{"formula": "K2YGaCl6", "sg": "R3", "xc": "r2SCAN+rVV10", "formation enthalpy [eV atom⁻¹]": -2.15}
{"formula": "LaAsO4", "sg": "I41/a", "case": "temperature: 300", "xc": "Boltzmann equation in PET-MAD, on a structure that the potential relaxed and DFT didn't", "mean lattice thermal conductivity κL at 300 K (BTE, machine learning potential) [W/m-K]": 6.90, "phonon thermal conductivity in the direction of highest conductivity at 300 K from Boltzmann transport calculations with an ML potential [W/m-K]": 7.88, "smallest principal value of the MLIP-based BTE lattice thermal conductivity tensor at 300 K [W/m-K]": 4.93, "ratio of largest to smallest principal lattice thermal conductivity at 300 K from the phonon Boltzmann equation with a machine-learnt potential": 1.60, "average lattice thermal conductivity without isotope scattering at 300 K from the Boltzmann transport equation with a machine-learned interatomic potential [W/m-K]": 6.90, "MLIP-predicted mean relative line width of the phonon modes at 300 K from the Peierls-Boltzmann equation [%]": 1.32}
{"formula": "Bi2SnIn9", "sg": "P4/mmm", "xc": "LDA", "remark": "doubtful: it includes the strain energy of another functional's geometry", "formation enthalpy [eV atom⁻¹]": 0.03}
{"formula": "HgK2SiTe4", "sg": "I-42m", "xc": "r2SCAN+rVV10", "calculated minimum direct band gap with spin-orbit coupling [eV]": 0.98}
{"formula": "AcTl5Te4", "sg": "C2/m", "xc": "r2SCAN+rVV10", "cell volume per atom [Å^3/atom]": 36.0}
{"formula": "ZnO", "sg": "F-43m", "xc": "r2SCAN with spin–orbit coupling", "remark": "The undoped crystal's own electrons and holes change the coefficient by 10 μV/K or more up to 10¹⁸ per cm³ at 900 K, and the second set's often at heavier doping and lower temperature too. Those values hang on the gap, and on giving electrons and holes the same relaxation time. r2SCAN usually makes a gap too narrow. HSE06 gives these bands a gap of 2.39 eV", "intrinsic σ/τ at 600 K [×10¹⁸ per Ω m s]": 0.00016, "intrinsic σ/τ at 900 K [×10¹⁸ per Ω m s]": 0.011}
{"formula": "XA-type CoFe2Si", "case": "+0.75% biaxial strain in the (001) plane", "xc": "LDA", "net magnetic moment μ [μB/atom]": 1.17, "observed": "unstrained CoFe2Si (inverse Heusler Xa (Hg2CuTi type), F-43m): saturation moment per atom 1.248 μB"}
{"formula": "Hf3Si", "sg": "I4/mmm", "xc": "r2SCAN", "ħω_p (intraband, unscreened) [eV]": 4.09, "minimum Drude plasma frequency over polarization directions [eV]": 3.45, "lowest volume plasmon energy Ep [eV]": 17.40, "plasmonic figure of merit −ε′/ε″ at 633 nm": 0.04, "solar absorptivity of the opaque material [%]": 41, "light transmittance τv of a 10 nm layer [%]": 25}
{"formula": "PdRuNb6", "sg": "I4/mmm", "xc": "r2SCAN", "EFG Vzz (Ru) [×10²¹ V/m²]": -13.1, "Ru quadrupolar asymmetry parameter ηQ": 0.00, "magnitude of e²qQ/h at the Ru site [MHz]": 146, "frequency of the uppermost Ru NQR line [MHz]": 43.8, "EFG Vzz (Pd) [×10²¹ V/m²]": -7.46, "Pd quadrupolar asymmetry parameter ηQ": 0.00}
{"formula": "Zn4BeS5", "sg": "I-4m2", "xc": "BEEF-vdW", "directionally averaged hole effective mass (harmonic mean) [m0]": 0.443, "polycrystalline shear modulus in the Voigt-Reuss-Hill approximation [GPa]": 37.37, "Hill-averaged Young's modulus [GPa]": 95.74, "elastic constant C11 [GPa]": 129.6, "elastic constant C12 [GPa]": 30.34}
{"formula": "HgAgNaBr4", "sg": "Imma", "xc": "r2SCAN+rVV10", "EFG Vzz (Na) [×10²¹ V/m²]": 0.136, "Na quadrupolar asymmetry parameter ηQ": 0.43, "magnitude of e²qQ/h at the Na site [MHz]": 0.342, "frequency of the uppermost Na NQR line [MHz]": 0.176, "EFG Vzz (Ag) [×10²¹ V/m²]": 2.63, "Ag quadrupolar asymmetry parameter ηQ": 0.55}
{"formula": "Mn2Cs3Br7", "sg": "I4/mmm", "xc": "r2SCAN+U+rVV10", "cell volume per atom [Å^3/atom]": 34.1}